Computed values

Task: estimate the r2SCAN+rVV10 result for BaAl₂ (Fd3̄m).
Answer: width of the hyperbolic range of photon energy 0.00 eV, chroma C* 3, lightness L* 80, redness a* 3, yellowness b* -2 and least plasma energy over polarisations 4.90 eV

Task: estimate the PBE result for Hf₂ZrTiN₄ (Cmmm).
Answer: volume 11 Å³ per atom

Q: What does r2SCAN give for B2 CoGa?
A: The volume is 12 Å³ per atom.
When it is measured, the volume is 11.92 Å³/atom (diffraction).

Q: What does PET-OMAD-S (machine-learned potential) give for rock-salt YS (at 1.5 GPa) (remark: without LO-TO splitting)?
A: The highest zone-center phonon is 303 cm⁻¹.

Task: estimate the PBE result for LiAg3O2 (R-3m).
Answer: density 5.995 g/cm³, mean distance to the nearest neighbour 1.943 Å, lattice constant a 6.689 Å, lattice constant c 7.775 Å and mean distance from the Li site to its 2 nearest neighbours 1.798 Å
As measured, LiAg3O2 (Ibam) has a density of 7.04 g/cm³.

Q: What does r2SCAN give for RhVO₄ (Pnma)?
A: The magnetic moment is 0.0 μB per atom.

Task: estimate the PBE result for Ca₂Zr₃Ni₅Sb₅ (I4̄m2).
Answer: energy above competing phases 5 meV/atom

Q: What does PBE give for EuGe2-type CaSi2 (P-3m1)?
A: The calculated band gap is 0.0 eV.
Experiment gives CaSi2 (6-layer polytype, R-3m) a band gap of 0 eV (metallic, no gap).

Q: What does PET-OMAD-S (machine-learned potential) give for Na₃ScIn₂S₆ (C2/m)?
A: The formation energy is -1.2 eV per atom.

Task: estimate the r2SCAN+rVV10 result for BaN₂ (C2/c).
Answer: volume 18 Å³ per atom
As measured, it has a volume of 18.39 Å³/atom (295 K, diffraction).

Q: What does r2SCAN give for Mn₂TlAsS (I4mm)?
A: The magnetic moment is 0.0 μB per atom.

Task: estimate the PBEsol result for CuRhO₂ (C2/m).
Answer: elastic constant C11 235.3 GPa, elastic constant C12 114.6 GPa, elastic constant C13 172.0 GPa, elastic constant C33 424.1 GPa and elastic constant C44 27.14 GPa

Q: What does PBE+D3(BJ) give for ordered Ge₀.₇₅Si₀.₂₅ (P3m1) (-1.5% biaxial strain in the (0001) plane)?
A: The volume is 22 Å³ per atom.

Q: What does r2SCAN, of the electrons alone, at long wavelengths give for CsYHgTe₃ (Cmcm)?
A: The birefringence is 0.547 and the refractive index is 2.609.

Task: estimate the HSE06 result for Hg₃Ge₂O₅ (C2).
Answer: calculated least direct gap 2.26 eV

Task: estimate the r2SCAN+rVV10 result for Lu₂Pt (Pnma).
Answer: volume 23 Å³ per atom